Calculated properties

Calculations on RhHf2N2 (I4/mmm, no. 139) with r²SCAN yield a plasma energy ħω_p along a of 6.3 eV and a plasma energy along the c axis of 2.3 eV.
Calculations on Zr4CO (Pnc2) with r²SCAN yield a plasma frequency of 2.2 eV, a ⟨v_F²⟩^(1/2) of 0.22 ×10⁶ m/s, a logarithmic average phonon frequency ω_log of 21 meV, a coupling-weighted RMS phonon energy of 28 meV, a λ⟨(ħω)²⟩ of 510 meV² and a phonon energy at which the cumulative electron-phonon coupling λ(ω) reaches half its total of 19 meV.
Calculations on Sc3GeS2 (Immm, no. 71) with r²SCAN yield a plasma energy ħω_p along a of 4.0 eV, an ωp (E ∥ b) of 4.4 eV and a plasma energy along the c axis of 4.0 eV.
With PBEsol+SOC, we obtain for BaSn (Cmcm, no. 63) a plasma frequency of 1.8 eV, a ⟨v_F²⟩^(1/2) of 0.38 ×10⁶ m/s, a N_↑(EF) + N_↓(EF) of 0.34 per eV per atom, an electron-phonon interaction constant λel-ph of 0.19, a transport EPC parameter of 0.20 and an energy below which phonons contribute 50% of the transport coupling constant λtr of 9.0 meV.
With r²SCAN, we obtain for trigonal BaSi2 a plasma frequency of 3.5 eV, a ⟨v_F²⟩^(1/2) of 0.64 ×10⁶ m/s, a N_↑(EF) + N_↓(EF) of 0.28 per eV per atom, an electron-phonon interaction constant λel-ph of 0.35, a transport EPC parameter of 0.35 and an energy below which phonons contribute 50% of the transport coupling constant λtr of 22 meV.
Calculations on KAu5 (P6/mmm, no. 191) with PBEsol+SOC yield a plasma frequency of 5.1 eV, a ⟨v_F²⟩^(1/2) of 0.93 ×10⁶ m/s, a N_↑(EF) + N_↓(EF) of 0.24 per eV per atom, an electron-phonon interaction constant λel-ph of 0.24, a transport EPC parameter of 0.23 and an energy below which phonons contribute 50% of the transport coupling constant λtr of 7.5 meV.
Calculations on Ti6C2N (P42/mnm, no. 136) with r²SCAN yield a plasma frequency of 3.7 eV, a ⟨v_F²⟩^(1/2) of 0.35 ×10⁶ m/s, a N_↑(EF) + N_↓(EF) of 0.56 per eV per atom, an electron-phonon interaction constant λel-ph of 0.37, a transport EPC parameter of 0.39 and an energy below which phonons contribute 50% of the transport coupling constant λtr of 30 meV.
Measurements on Ta (Im-3m) find a plasma energy of 7.2 eV (295 K, Drude fit) and an electron–phonon coupling constant of 0.65. With PBEsol+SOC, we obtain for Ta (Im-3m) a plasma frequency of 8.9 eV, a ⟨v_F²⟩^(1/2) of 0.64 ×10⁶ m/s, a N_↑(EF) + N_↓(EF) of 1.30 per eV per atom, an electron-phonon interaction constant λel-ph of 0.95, a transport EPC parameter of 0.91 and an energy below which phonons contribute 50% of the transport coupling constant λtr of 13 meV.
With r²SCAN, we obtain for Sc3As2Se (Immm) a plasma energy ħω_p along a of 4.1 eV, an ωp (E ∥ b) of 4.3 eV and a plasma energy along the c axis of 4.0 eV.
With r²SCAN, we obtain for Nb2W3Mo2 (R-3m, no. 166) a plasma frequency of 6.6 eV, a ⟨v_F²⟩^(1/2) of 0.80 ×10⁶ m/s, a N_↑(EF) + N_↓(EF) of 0.43 per eV per atom, an electron-phonon interaction constant λel-ph of 0.23, a transport EPC parameter of 0.22 and an energy below which phonons contribute 50% of the transport coupling constant λtr of 22 meV.
With PBEsol+SOC, we obtain for Mg3Pt2Au (P4/mmm, no. 123) a plasma frequency of 6.2 eV, a ⟨v_F²⟩^(1/2) of 0.98 ×10⁶ m/s, a N_↑(EF) + N_↓(EF) of 0.24 per eV per atom, an electron-phonon interaction constant λel-ph of 0.20, a transport EPC parameter of 0.21 and an energy below which phonons contribute 50% of the transport coupling constant λtr of 8.3 meV.
With r²SCAN, we obtain for CsCl-type CaPd (Pm-3m, no. 221) a plasma frequency of 4.8 eV, a ⟨v_F²⟩^(1/2) of 0.76 ×10⁶ m/s, a N_↑(EF) + N_↓(EF) of 0.33 per eV per atom, an electron-phonon interaction constant λel-ph of 0.14, a transport EPC parameter of 0.15 and an energy below which phonons contribute 50% of the transport coupling constant λtr of 7.8 meV.